Computed values

formula  symmetry  case  functional  result  experimental value
NaIn2UCl6  R3  -  hybrid DFT (HSE06)  calculated min. direct gap 2.70 eV  -
monoclinic CrCl3  -  -  vdW-DF3-opt2  net magnetic moment μ 0.75 μB/atom  CrCl3 (rhombohedral low-temperature phase, R-3): saturation moment per atom = 0.75 μB (in a saturating field, 2 K, magnetization)
HfNb2N  P4/nmm  +2% biaxial strain in the (001) plane  PET-MAD-S 1.6 (machine-learned potential)  lowest zone-centre optic mode frequency (negative when imaginary) 66.98 1/cm  -
rhombohedral TlYIn2O6  No. 146  -  r²SCAN shifted to the HSE06 gap  n(E ⊥ c) at 589 nm 2.21; c-axis refractive index at 589 nm 2.12  -
rhombohedral BeP2N4  No. 148  -  DFT (r2SCAN)  incompressibility 238 GPa  -
Na2Pd3O4  Immm  at 600 K  DFT (r2SCAN)  median MFP of heat-carrying phonons 18 nm; κ-weighted median phonon speed 3.0 km/s; median heat-carrier lifetime 5.6 ps  -
hexagonal CaMgGe  No. 189  -  DFT-LDA  incompressibility 55 GPa  -
orthorhombic Cd4MgHgSe4Te2  No. 25  1/1 SL  DFT (PBEsol)  V/N 29.9 Å³ per atom  -
triclinic AgV2(P2O7)2  No. 2  -  r²SCAN+U  Pugh's ductility index (B/G) 1.96; speed of sound (longitudinal) 6.11 km/s; S-wave velocity V_S 3.37 km/s; average sound speed v_avg 3.75 km/s; Θ_D 485 K; κ_min 1.3 W m-1 K-1  -
orthorhombic Cs2TiTeSe2  No. 63  -  r²SCAN+rVV10  average electron effective mass 0.96 m₀  -
Zr2TiAl3  P63/mmc  (10-10) surface, 14.0 Å film  HSE03  calculated E_g 0.00 eV  -
rhombohedral Rb3CrBr6  No. 167  -  hybrid DFT (HSE06)  calculated min. direct gap 3.21 eV  -
Mg4Pt3Au  P4/mmm  -  DFT (r2SCAN)  hyperbolic spectral bandwidth Δ(ħω) 0.00 eV; interband ε_2 averaged over 800–2500 nm 37  -
trigonal TiVGeC  No. 164  -  DFT (r2SCAN)  theoretical density 6.10 g/cc; decomposition energy (negative if stable) 3 meV per atom; cohesive energy 5.93 eV atom⁻¹; density of states at the Fermi level 0.36 per eV per atom  -
orthorhombic Na3VO2S2  No. 61  -  DFT (r2SCAN)  number of electrons in occupied 3d states per V atom 3.3; occupied V 3d band centre relative to the VBM -3.08 eV; number of electrons in occupied 2p states per O atom 4.9; occupied O 2p band centre relative to the VBM -2.94 eV; number of electrons in occupied 3p states per S atom 5.0; occupied S 3p band centre relative to the VBM -1.11 eV  -
Rb3BO3  P21/c  -  DFT (r2SCAN)  DOS effective mass m_d* of the conduction band 0.47 m₀; 300 K effective density of conduction-band states N_C 8.2e+18 cm^-3; energy separation to the next conduction band 1.37 eV; effective hole mass 28 m₀; m_dh* 17 m₀; effective valence band density of states (300 K) 1.8e+21 cm^-3  -
EuMnI4  P2/m  -  r²SCAN+U+rVV10  average electron effective mass 0.83 m₀  -
rock-salt ZrO  No. 225  -  MACE-MPA-0 (machine-learned potential)  highest Gamma-point phonon wavenumber of the calculated cell 367.1 1/cm  -
6R-TaS2  -  -  r²SCAN+rVV10  formation energy -1.20 eV atom⁻¹  TaS2 (phase not stated): formation enthalpy = -354 kJ/mol (298.15 K)
α-Mg3Sb2  -  -  r²SCAN+rVV10  c_v at 298 K 0.373 J/g·K  -
tetragonal Hf2PdCu3  No. 99  -  DFT (r2SCAN)  formation energy -0.34 eV atom⁻¹  -
Y2IrAl3  P63/mmc  -  DFT (r2SCAN)  volume magnetization μ_0M 0.041 T; spin polarization at E_F 6 %  -
tetragonal GaTiTaO6  No. 102  -  hybrid DFT (HSE06)  calculated E_g 3.51 eV  -
trigonal BaZnCu2P2  No. 164  -  PET-OMat-S (machine-learned potential)  lowest zone-centre optic mode frequency (negative when imaginary) 39.41 1/cm  -